Formula & Space group & experimental value & Theory & Result \\
\hline
tantalum diselenide & R$\bar{3}$m & TaSe2 (P63/mmc): plasma energy = 0.746 eV (single crystal, along c, polarised reflectivity) & r2SCAN+rVV10 & bare plasma frequency ω$_{pl}$ 4.35 eV; Fermi velocity v$_{F}$ (rms) 5.45 ×10⁵ m/s; bulk resistivity × electron mean free path 15.0 ×10⁻¹⁶ Ω m²; minimum unscreened plasma frequency 1.73 eV; largest intraband plasma frequency 5.18 eV; ρ × λ (best axis) 10.9 ×10⁻¹⁶ Ω m² \\
YMnSiN & P4/nmm & - & r2SCAN & bare plasma frequency ω$_{pl}$ 1.75 eV; Fermi velocity v$_{F}$ (rms) 1.97 ×10⁵ m/s; bulk resistivity × electron mean free path 34.9 ×10⁻¹⁶ Ω m²; minimum unscreened plasma frequency 1.41 eV; largest intraband plasma frequency 1.90 eV; ρ × λ (best axis) 30.5 ×10⁻¹⁶ Ω m² \\
hexagonal close-packed nickel & - & Ni (Fm-3m): plasma energy = 4.88 eV (Drude fit by eye to infrared optical constants), product of resistivity and mean free path = 18.3 10⁻¹⁶ Ω m² (film, 295 K, by Fuchs' model, Fuchs-Sondheimer fit of resistivity against thickness) & r2SCAN & bare plasma frequency ω$_{pl}$ 7.21 eV; Fermi velocity v$_{F}$ (rms) 3.70 ×10⁵ m/s; bulk resistivity × electron mean free path 4.73 ×10⁻¹⁶ Ω m²; minimum unscreened plasma frequency 7.05 eV; largest intraband plasma frequency 7.29 eV; ρ × λ (best axis) 4.37 ×10⁻¹⁶ Ω m² \\
CaMg3Ni & Cmmm & - & r2SCAN & bare plasma frequency ω$_{pl}$ 4.80 eV; Fermi velocity v$_{F}$ (rms) 5.93 ×10⁵ m/s; bulk resistivity × electron mean free path 13.4 ×10⁻¹⁶ Ω m²; minimum unscreened plasma frequency 4.38 eV; largest intraband plasma frequency 5.06 eV; ρ × λ (best axis) 12.4 ×10⁻¹⁶ Ω m² \\
MgPtGa & P6$_{3}$/mmc & - & r2SCAN & bare plasma frequency ω$_{pl}$ 7.21 eV; Fermi velocity v$_{F}$ (rms) 10.4 ×10⁵ m/s; bulk resistivity × electron mean free path 10.2 ×10⁻¹⁶ Ω m²; minimum unscreened plasma frequency 6.48 eV; largest intraband plasma frequency 7.54 eV; ρ × λ (best axis) 9.35 ×10⁻¹⁶ Ω m² \\
Ba$_{2}$Rh$_{3}$PtSb$_{4}$ & P$\bar{4}$m2 & - & r2SCAN & bare plasma frequency ω$_{pl}$ 3.92 eV; Fermi velocity v$_{F}$ (rms) 4.89 ×10⁵ m/s; bulk resistivity × electron mean free path 16.6 ×10⁻¹⁶ Ω m²; minimum unscreened plasma frequency 2.38 eV; largest intraband plasma frequency 4.49 eV; ρ × λ (best axis) 12.4 ×10⁻¹⁶ Ω m² \\
BaHg$_{4}$ & I4/mmm & - & r2SCAN & bare plasma frequency ω$_{pl}$ 3.94 eV; Fermi velocity v$_{F}$ (rms) 6.46 ×10⁵ m/s; bulk resistivity × electron mean free path 22.2 ×10⁻¹⁶ Ω m²; minimum unscreened plasma frequency 3.58 eV; largest intraband plasma frequency 4.11 eV; ρ × λ (best axis) 20.8 ×10⁻¹⁶ Ω m² \\
ScRuPdAl & F$\bar{4}$3m & - & r2SCAN & bare plasma frequency ω$_{pl}$ 2.77 eV; Fermi velocity v$_{F}$ (rms) 4.90 ×10⁵ m/s; bulk resistivity × electron mean free path 35.1 ×10⁻¹⁶ Ω m² \\
Sr2Pt7ZnP3 & I-4m2 & - & r2SCAN & bare plasma frequency ω$_{pl}$ 2.59 eV; Fermi velocity v$_{F}$ (rms) 3.13 ×10⁵ m/s; bulk resistivity × electron mean free path 27.3 ×10⁻¹⁶ Ω m²; minimum unscreened plasma frequency 1.25 eV; largest intraband plasma frequency 3.04 eV; ρ × λ (best axis) 20.1 ×10⁻¹⁶ Ω m² \\
AgMg$_{3}$Se$_{4}$ & Pm$\bar{3}$m & - & r2SCAN & bare plasma frequency ω$_{pl}$ 3.24 eV; Fermi velocity v$_{F}$ (rms) 7.17 ×10⁵ m/s; bulk resistivity × electron mean free path 34.2 ×10⁻¹⁶ Ω m² \\
Ti$_{4}$GaN$_{2}$ & Cmcm & - & r2SCAN & bare plasma frequency ω$_{pl}$ 3.05 eV; Fermi velocity v$_{F}$ (rms) 3.14 ×10⁵ m/s; bulk resistivity × electron mean free path 17.9 ×10⁻¹⁶ Ω m²; minimum unscreened plasma frequency 1.95 eV; largest intraband plasma frequency 4.28 eV; ρ × λ (best axis) 9.53 ×10⁻¹⁶ Ω m² \\
Y$_{2}$RuGa & P4/mmm & - & r2SCAN & bare plasma frequency ω$_{pl}$ 4.51 eV; Fermi velocity v$_{F}$ (rms) 6.20 ×10⁵ m/s; bulk resistivity × electron mean free path 15.9 ×10⁻¹⁶ Ω m²; minimum unscreened plasma frequency 4.48 eV; largest intraband plasma frequency 4.57 eV; ρ × λ (best axis) 15.7 ×10⁻¹⁶ Ω m² \\
YPt$_{2}$B & P6$_{2}$22 & - & r2SCAN & bare plasma frequency ω$_{pl}$ 1.62 eV; Fermi velocity v$_{F}$ (rms) 2.73 ×10⁵ m/s; bulk resistivity × electron mean free path 63.3 ×10⁻¹⁶ Ω m²; minimum unscreened plasma frequency 1.26 eV; largest intraband plasma frequency 2.16 eV; ρ × λ (best axis) 44.2 ×10⁻¹⁶ Ω m² \\
BaSrCaFeO6 & F-43m & - & r2SCAN+U & bare plasma frequency ω$_{pl}$ 1.65 eV; Fermi velocity v$_{F}$ (rms) 1.87 ×10⁵ m/s; bulk resistivity × electron mean free path 35.7 ×10⁻¹⁶ Ω m²; degree of spin polarization of the current -100 % \\
Hf$_{4}$AuPN$_{2}$ & P$\bar{6}$m2 & - & r2SCAN & bare plasma frequency ω$_{pl}$ 3.44 eV; Fermi velocity v$_{F}$ (rms) 5.07 ×10⁵ m/s; bulk resistivity × electron mean free path 22.5 ×10⁻¹⁶ Ω m²; minimum unscreened plasma frequency 2.04 eV; largest intraband plasma frequency 3.96 eV; ρ × λ (best axis) 17.8 ×10⁻¹⁶ Ω m² \\
YAgGa & C2/m & - & r2SCAN & bare plasma frequency ω$_{pl}$ 3.98 eV; Fermi velocity v$_{F}$ (rms) 5.46 ×10⁵ m/s; bulk resistivity × electron mean free path 18.7 ×10⁻¹⁶ Ω m²; minimum unscreened plasma frequency 3.27 eV; largest intraband plasma frequency 4.40 eV; ρ × λ (best axis) 16.1 ×10⁻¹⁶ Ω m² \\
Zr2PdZn & P4/mmm & - & r2SCAN & bare plasma frequency ω$_{pl}$ 4.11 eV; Fermi velocity v$_{F}$ (rms) 4.31 ×10⁵ m/s; bulk resistivity × electron mean free path 13.1 ×10⁻¹⁶ Ω m²; minimum unscreened plasma frequency 4.08 eV; largest intraband plasma frequency 4.16 eV; ρ × λ (best axis) 12.9 ×10⁻¹⁶ Ω m² \\
PdRb$_{4}$SbCl$_{12}$ & P4/mmm & - & r2SCAN+rVV10 & bare plasma frequency ω$_{pl}$ 0.74 eV; Fermi velocity v$_{F}$ (rms) 1.54 ×10⁵ m/s; bulk resistivity × electron mean free path 148 ×10⁻¹⁶ Ω m²; minimum unscreened plasma frequency 0.55 eV; largest intraband plasma frequency 0.82 eV; ρ × λ (best axis) 125 ×10⁻¹⁶ Ω m² \\
Au$_{2}$HfIn & P4/mmm & - & r2SCAN & bare plasma frequency ω$_{pl}$ 5.63 eV; Fermi velocity v$_{F}$ (rms) 7.55 ×10⁵ m/s; bulk resistivity × electron mean free path 12.3 ×10⁻¹⁶ Ω m²; minimum unscreened plasma frequency 4.79 eV; largest intraband plasma frequency 6.00 eV; ρ × λ (best axis) 10.6 ×10⁻¹⁶ Ω m² \\
Nb$_{6}$CP$_{2}$ & P2$_{1}$/c & - & r2SCAN & bare plasma frequency ω$_{pl}$ 2.60 eV; Fermi velocity v$_{F}$ (rms) 2.77 ×10⁵ m/s; bulk resistivity × electron mean free path 22.0 ×10⁻¹⁶ Ω m²; minimum unscreened plasma frequency 2.22 eV; largest intraband plasma frequency 2.88 eV; ρ × λ (best axis) 18.4 ×10⁻¹⁶ Ω m² \\
Rh$_{2}$CrGa & P4/mmm & - & r2SCAN & bare plasma frequency ω$_{pl}$ 3.39 eV; Fermi velocity v$_{F}$ (rms) 3.27 ×10⁵ m/s; bulk resistivity × electron mean free path 15.1 ×10⁻¹⁶ Ω m²; minimum unscreened plasma frequency 3.27 eV; largest intraband plasma frequency 3.63 eV; ρ × λ (best axis) 14.6 ×10⁻¹⁶ Ω m² \\
YCo$_{4}$Si & P$\bar{6}$m2 & - & r2SCAN & bare plasma frequency ω$_{pl}$ 4.25 eV; Fermi velocity v$_{F}$ (rms) 4.14 ×10⁵ m/s; bulk resistivity × electron mean free path 13.3 ×10⁻¹⁶ Ω m²; minimum unscreened plasma frequency 3.75 eV; largest intraband plasma frequency 5.10 eV; ρ × λ (best axis) 13.1 ×10⁻¹⁶ Ω m² \\
Ca$_{3}$Cu$_{2}$Ge$_{4}$ & C2/m & - & r2SCAN & bare plasma frequency ω$_{pl}$ 3.42 eV; Fermi velocity v$_{F}$ (rms) 4.96 ×10⁵ m/s; bulk resistivity × electron mean free path 22.5 ×10⁻¹⁶ Ω m²; minimum unscreened plasma frequency 2.09 eV; largest intraband plasma frequency 4.12 eV; ρ × λ (best axis) 15.9 ×10⁻¹⁶ Ω m² \\
Sc$_{2}$Fe$_{5}$SiB$_{2}$ & Pbam & - & r2SCAN & bare plasma frequency ω$_{pl}$ 2.09 eV; Fermi velocity v$_{F}$ (rms) 2.17 ×10⁵ m/s; bulk resistivity × electron mean free path 27.6 ×10⁻¹⁶ Ω m²; minimum unscreened plasma frequency 1.62 eV; largest intraband plasma frequency 2.77 eV; ρ × λ (best axis) 17.1 ×10⁻¹⁶ Ω m² \\